Calculated properties

[PBE] B2 AlPt (remark: doubtful): avg. Fermi velocity v_F = 9.904 10⁵ m/s
[LDA] AgMo (P4/nmm) (remark: doubtful): avg. Fermi velocity v_F = 4.195 10⁵ m/s
[LDA] breithauptite (NiSb), at 10 GPa (remark: doubtful): avg. Fermi velocity v_F = 6.578 10⁵ m/s
[PBE] 2H-Ag, started as hcp (remark: doubtful): avg. Fermi velocity v_F = 12.94 10⁵ m/s, total energy with respect to the face-centered cubic phase = -2.95 meV atom⁻¹
[PBEsol] hcp Zr, +2.4% uniaxial strain along [11-20] (remark: doubtful): avg. Fermi velocity v_F = 2.903 10⁵ m/s
[LDA] L11 AgSbTe2: avg. Fermi velocity v_F = 8.099 10⁵ m/s
[PBEsol] cubic ReO3, at 5 GPa: avg. Fermi velocity v_F = 8.899 10⁵ m/s, direction-averaged Drude plasma frequency = 5.898 eV, ρ_0λ averaged over transport directions = 12.88 10⁻¹⁶ Ω m² [lab value: ReO3 (Pm-3m) at ambient pressure: plasma energy 5.5 eV]
[WC] hcp Pb (P63/mmc) (remark: doubtful): avg. Fermi velocity v_F = 10.46 10⁵ m/s
[LDA] TaMo3 (P4/mmm, no. 123), on the lattice of WMo3: avg. Fermi velocity v_F = 6.958 10⁵ m/s
[PBE] L12 YAl3: avg. Fermi velocity v_F = 7.535 10⁵ m/s
[WC] ZnGa2 (Fm-3m, no. 225) (remark: doubtful): avg. Fermi velocity v_F = 13.23 10⁵ m/s
[PBE] TiAl3 (P4/mmm, no. 123), on the lattice of CoAl3 (remark: doubtful): avg. Fermi velocity v_F = 3.710 10⁵ m/s
[r2SCAN] L11 NiCu (R-3m, no. 166): avg. Fermi velocity v_F = 3.699 10⁵ m/s, direction-averaged Drude plasma frequency = 5.627 eV, ω_p (basal plane) = 5.996 eV, ρ_0λ averaged over transport directions = 6.723 10⁻¹⁶ Ω m², bulk resistivity × MFP, basal plane = 5.670 10⁻¹⁶ Ω m², ρ_0 × λ (∥ c) = 10.69 10⁻¹⁶ Ω m²
[revTPSS] hcp La (P63/mmc) (remark: doubtful): avg. Fermi velocity v_F = 2.935 10⁵ m/s